First-principles data

According to DFT-r2SCAN, yttrium hexaboride [Pm-3m] (pressure: 7.5 GPa) has an electron-phonon coupling strength λ of 0.851 and an electronic mean free path at T = 300 K of 4.932 nm. When YB6 (Pm-3m) is measured, the electron–phonon coupling constant is 1.01 (by the Allen–Dynes form of McMillan's formula, from the heat capacity's jump, on a single crystal).
At the r²SCAN+D4 level, zinc-blende boron monophosphide [F-43m] (strained +3.38% in shear between [110] and [001]) shows a calculated direct gap Eg,dir of 3.194 eV. In the lab, BP (F-43m) shows a smallest direct gap of 4.25 eV (film, photo- and electroreflectance).
According to r²SCAN+U, Ca₂AgFeO₆ [P2₁/c] has a max. atomic moment of 3.55 Bohr magnetons, a saturation magnetic polarisation Js of 0.00 T and a ferromagnetic stabilization energy relative to the lowest competing magnetic order of -160 meV per magnetic atom.
According to r²SCAN+rVV10, CsTl₄AlS₄ [I-4] has a formation enthalpy of -0.81 eV per atom.
According to DFT-r2SCAN, Ti₃Pt₃CuSb₂ [P3m1] has a mean atomic volume of 19.1 Å^3/atom.
According to PET-OMat-S+D3(BJ) (machine-learned potential), cubic BaF2 [Fm-3m] (+2.4% uniaxial strain along [001], other dimensions held) has a strain-induced change in total energy of 3.286 meV/atom and a uniaxial normal stress (compression negative) of 2.088 GPa.
At the DFT-PBE level, RbMnBr4 [R-3] shows a magnetic moment of 0.67 Bohr magnetons per atom.
At the DFT-r2SCAN level, CaGaAlS₄ [I-4] shows a theoretical density of 2.72 g/cm^3 and an energy relative to competing phases of 47 meV/atom.
At the PBE+D3(BJ) level, a 2D form of MoSSe [P6₃mc] (4L) shows a cleaving energy of 0.66 J/m2.
According to rVV10, Al₂Ti [Immm] (lattice parameters set to Al₂Cu values) has a calculated band gap of 0.00 eV.
At the DFT (LDA) level, Na2PdPt [Fm-3m] shows a theoretical density of 8.92 g/cm^3 and a density of states at the Fermi level of 0.44 per eV per atom.
At the DFT-PBEsol level, ordered HgS₀.₅Se₀.₅ [P3m1] (lattice parameters set to Cd₂SSe values) shows a calculated band gap of 0.00 eV.